At the r2SCAN+DMFT at 600 K level, MnFe3N4 [I-42m, no. 121] (double counting: following, bands: r2scan, kelvin: 600) shows a relative DMFT spectral weight of the magnetic ions at the poorer gap edge (taken as 0 for no gap or a gap set by a wide band) of 0.00 %.
At the r2SCAN+U level, CaVO3(010) [P-1, no. 2] (top layer O, then Ca) shows a vertical relaxation of surface oxygen (negative towards the centre of the slab) of 0.02 Å.
At the DFT-r2SCAN level, BiCuIrO6 [Pc, no. 7] shows an E_hull of 54 meV per atom, an atomisation energy per atom of 4.20 eV per atom, a D_calc of 8.90 g cm⁻³ and a formation energy per atom including spin-orbit coupling of -0.784 eV per atom.
According to DFT-r2SCAN, VNi9Zn2 [P4/mmm, no. 123] has a V 3d orbital occupancy per atom of 4.0, a centroid of the occupied V 3d PDOS (E_F = 0) of -2.76 eV, a Ni 3d orbital occupancy per atom of 8.9, a centroid of the occupied Ni 3d PDOS (E_F = 0) of -2.03 eV, a Zn 3d orbital occupancy per atom of 10 and a centroid of the occupied Zn 3d PDOS (E_F = 0) of -7.24 eV.
At the MACE-MPA-0 (machine-learned potential) level, NiWO4 [P2/c, no. 13] (+1.5% biaxial strain in (010), no Poisson relaxation) (remark: not the ground state; without LO-TO splitting) shows a highest phonon wavenumber at q = 0 (without LO–TO splitting) of 815 cm^-1. Measurements on unstrained NiWO4 (P2/c) find a highest zone-centre phonon of 887 cm⁻¹ (powder, Raman scattering).
According to DFT-HSE06, Ca2Si [Fm-3m] has a theoretical energy band gap of 1.02 eV. In the lab, Ca2Si (Pnma) shows a band gap of 0.9 eV (298 K).
At the r2SCAN and HSE06 level, YCuF6 [R-3, no. 148] shows an ω_LO,max of 616 cm^-1.
According to DFT-r2SCAN, Nb6CoSn2 [P-62m, no. 189] has a Nb 4d orbital occupancy per atom of 4.3, a centroid of the occupied Nb 4d PDOS (E_F = 0) of -2.06 eV, a Co 3d orbital occupancy per atom of 7.7, a centroid of the occupied Co 3d PDOS (E_F = 0) of -2.52 eV, a Sn 5s orbital occupancy per atom of 1.2 and a centroid of the occupied Sn 5s PDOS (E_F = 0) of -8.37 eV.
At the r2SCAN+rVV10 level, C6H12O12·2H2O [P-1, no. 2] shows an E_hull of 124 meV per atom, an atomisation energy per atom of 4.36 eV per atom and a D_calc of 2.01 g cm⁻³.
At the DFT-HSE06 level, Rb2ClF6 [I4/mmm, no. 139] shows a size of the largest magnetic moment inside any fluorine atomic sphere of 0.30 Bohr magnetons and a size of the largest magnetic moment inside any chlorine atomic sphere of 0.24 Bohr magnetons.
According to DFT (LDA), a neutral La-site vacancy (site 3 of 4) in La2BiO5 [C2, no. 5] (32 atoms per supercell) has a net magnetic moment of the simulation cell (spin only) of 1 Bohr magnetons and a largest on-site spin moment of 0.511 Bohr magnetons.
According to DFT-r2SCAN, CeRhGa [Pnma] has a ΔH_f of -0.87 eV per atom.
At the r2SCAN+U level, Ta2W2O11 [C2] shows an ε_inf of 4.87, a lowest optical phonon frequency at Γ of 36 cm^-1, a max. Gamma-point phonon frequency (incl. LO/TO splitting) of 1003 cm^-1, a wavenumber of the lowest infrared-active vibration of 36 cm^-1 and a zero-frequency birefringence of 1.97.
At the DFT-PBEsol level, SrNi2Ga2 [Cmme] shows a DOS within ~0.4 eV of E_F of 0.610 states/eV per atom.
According to SevenNet-0 (machine-learned potential), PbCdSSe [C2/m] has a B_0 of 47 GPa.
According to DFT-PBEsol, ordered Mg0.25Zn0.75S0.25Se0.75 [Pmm2, no. 25] has a volume per atom of 22.4 Å3/atom.
At the DFT-r2SCAN level, CaScAlSiO6 [P2_1/c, no. 14] (at 300 kelvin) shows a lattice thermal conductivity of 5.4 W/mK, an isotopically pure lattice thermal conductivity of 5.5 W/mK, a κ_lat (grain size 100 nm) of 4.2 W/mK, a lattice thermal diffusivity of 2.2 mm²/s, a ρc_v of 2.43 MJ/(m³ K) and an anharmonic phonon line width in % of frequency (heat-capacity-weighted average) of 1.5.
At the DFT-r2SCAN level, La2Ir5AlB2 [P4/mbm, no. 127] shows an electronic density of states N(E_F) with SO coupling of 0.27 per eV per atom and a SOC-corrected cohesive energy of 6.17 eV per atom.
According to DFT-HSE06, As incorporated on the N sublattice in α-Si3N4 (multiplicity 6, Wyckoff letter c, fractional position 0.0, 0.69, 0.04) (remark: further charges may be stable) has a (2-/4-) defect level above the top of the valence band of 5.74 eV and a (2-/4-) defect level below the bottom of the conduction band of 0.40 eV.
According to PBEsol+DMFT, Bi incorporated on the Se sublattice (next to 3 Li, 2 Mn and 1 Sc) in Li2ScMnSe4 [P2/m, no. 10] (1-in-16 replacement) has a long-time d-shell moment in the paramagnet (maximum over sites) of 4.286 Bohr magnetons and a maximum instantaneous local moment of a d shell of 4.351 Bohr magnetons.
At the PET-OMat-S (machine-learned potential) level, ordered Hg0.25Mg0.75S0.75Te0.25 [R3m, no. 160] shows a volume per atom of 26.2 Å3/atom.
According to PBEsol+D3, LiInGeS4 [I-4, no. 82] has a Hill-averaged shear modulus G_H of 13.73 GPa, a VRH Young's modulus of 35.98 GPa, a C11 of 44.33 GPa, a C12 of 16.90 GPa and a C13 of 31.73 GPa.
According to DFT-r2SCAN, CaBe2Ge2-type ThCo2P2 has a G-modulus of 105 GPa, a Young's modulus of 264 GPa, a Poisson's coefficient ν of 0.26, a D_calc of 9.32 g cm⁻³, a bulk modulus B of 181 GPa and a universal elastic anisotropy index of 0.17.
At the DFT-r2SCAN level, NiCoTe6 [R-3] (remark: metallic, and in good metals electrons carry most of the heat) shows a Pugh's ratio B/G of 3.02, a longitudinal speed of sound of 3.59 km s⁻¹, a transverse acoustic velocity of 1.72 km s⁻¹, a mean sound velocity v_m of 1.94 km s⁻¹, a Debye temperature of 201 K and a minimal lattice thermal conductivity (k_min) of 0.47 W/mK.
At the DFT-HSE06 level, Ba2Ni2ClF7 [P21/m] shows a theoretical minimum direct band gap of 5.84 eV.
According to r2SCAN and r2SCAN+rVV10, C6H14AgClN2O4 [P2_1/m, no. 11] has a static ε_r of 4.5.
According to DFT-r2SCAN, WPt9Ga2 [P4/mmm, no. 123] has an electronic density of states N(E_F) with SO coupling of 0.46 per eV per atom.
At the r2SCAN with HSE06 band edges level, Sn incorporated on the In sublattice in Cu2HgIn2S5 [Cm, no. 8] (2a (0.59, 0, 0.61)) shows a (1+/0) defect level above the top of the valence band of 0.74 eV and a donor ionization energy (1+/0) of 0.01 eV.
At the DFT-r2SCAN level, Mn5Co2N [Cmmm, no. 65] shows a highest magnetic moment on any atom of 3.40 Bohr magnetons, a saturation magnetization of 0.00 T, a Fermi-level spin polarization magnitude of 0.00 % and an E(lowest non-FM order) − E(FM) of -110 meV per magnetic atom.
At the PET-MAD-S 1.6+D3(BJ) (machine-learned potential) level, CdSiF6 [R-3, no. 148] shows a Hill-averaged shear modulus G_H of 23.02 GPa, a VRH Young's modulus of 56.31 GPa, a C11 of 61.91 GPa, a C12 of 2.07 GPa, a C13 of 28.82 GPa and a C33 of 80.29 GPa.
According to DFT-r2SCAN, Hf3Mn2Pt [P4/mmm, no. 123] has a first-neighbor distance r(Hf–Mn) of 2.68 Å and a first-neighbor distance r(Hf–Pt) of 2.85 Å.
According to r2SCAN+U, Sr11LaFe6Mo6O36 [P1, no. 1] has a B_0 of 166 GPa.